First-principles data

Calculations on BaEuMgSb₂ (space group Cmc2₁) with HSE yield a calculated energy gap of 0.3 eV.
With r²SCAN, we obtain for LaPtAg (space group Pnma) (remark: metallic, and in good metals electrons carry most of the heat) a bulk-to-shear modulus ratio of 3.11, a speed of sound (longitudinal) of 3.51 km s⁻¹, a shear wave velocity of 1.67 km s⁻¹, an average sound velocity of 1.87 km s⁻¹, a Debye temperature θ_D of 197 K and a minimum lattice contribution to the thermal conductivity of 0.48 W/(m K).
With r2SCAN+rVV10, we obtain for Sn₄BiSbTe₂ (space group P2/m) an imaginary part of the interband dielectric function at 3 eV of 8.1 and an imaginary part of the interband dielectric function at 5 eV of 1.9.
Calculations on MgPd4Sn (space group C2/m) with r²SCAN yield an unscreened Drude plasma energy of 6.23 eV, a lowest bare plasma energy over all polarisations of 5.35 eV, a plasmonic quality factor −ε_1/ε_2 at 633 nm of 0.65, a solar-weighted absorptance of an optically thick sample of 32 %, a VLT (10 nm film) of 38 % and a hyperbolic bandwidth of 0.00 eV.
With rev-vdW-DF2, we obtain for h-BN (space group P63/mmc) a calculated lowest direct bandgap of 4.567 eV. In experiments on BN (hexagonal (layered), P63/mmc), the smallest direct gap is 6.42 eV (film, 300 K, photocurrent excitation spectroscopy).
Calculations on Y₂RhAgGa₄ (space group Amm2) with r²SCAN yield an unscreened Drude plasma energy of 3.89 eV, a lowest bare plasma energy over all polarisations of 3.46 eV, a lowest bulk plasmon energy of 14.13 eV, a plasmonic quality factor −ε_1/ε_2 at 633 nm of 0.03, a solar-weighted absorptance of an optically thick sample of 45 % and a VLT (10 nm film) of 28 %.
Calculations on La2Rh4BiAs3 (space group P-4m2) with r²SCAN yield a (ρλ)_max (worst transport axis) of 29.6 ×10⁻¹⁶ Ω m².
With r²SCAN, we obtain for Ca₂MgRh₂In₃ (space group Cm) an unscreened plasma frequency of 3.97 eV, a √⟨v_F²⟩ of 5.37 ×10⁵ m/s, a resistivity–mean free path product (ρλ) of 18.4 ×10⁻¹⁶ Ω m², a lowest free-carrier plasma energy of 2.02 eV, a plasma frequency along the direction where it is highest of 4.75 eV and a figure of merit ρλ along the optimal transport axis of 11.3 ×10⁻¹⁶ Ω m².
Calculations on Y₂PdAu₃Ge₄ (space group P-4m2) with r²SCAN yield an unscreened plasma frequency of 3.81 eV, a √⟨v_F²⟩ of 5.31 ×10⁵ m/s, a resistivity–mean free path product (ρλ) of 19.2 ×10⁻¹⁶ Ω m², a lowest free-carrier plasma energy of 2.90 eV, a plasma frequency along the direction where it is highest of 4.19 eV and a figure of merit ρλ along the optimal transport axis of 16.2 ×10⁻¹⁶ Ω m².
With r²SCAN, we obtain for tungsten mononitride (WN) (space group Pnma) a hyperbolic bandwidth of 0.00 eV and an interband ε_2 averaged over 800–2500 nm of 21.
With r²SCAN, we obtain for CaCuAs (space group P-6m2) a cell volume per atom of 20 Å3/atom.
Calculations on hole transport in MgZn₃W₄O₁₆ (space group P2) with HSE06 + spin-orbit coupling yield a largest ratio of power factor to scattering time at 300 K of 14 ×10¹⁰ W/(m K² s), a largest ratio of power factor to scattering time at 600 K of 21 ×10¹⁰ W/(m K² s) and a largest ratio of power factor to scattering time at 900 K of 23 ×10¹⁰ W/(m K² s).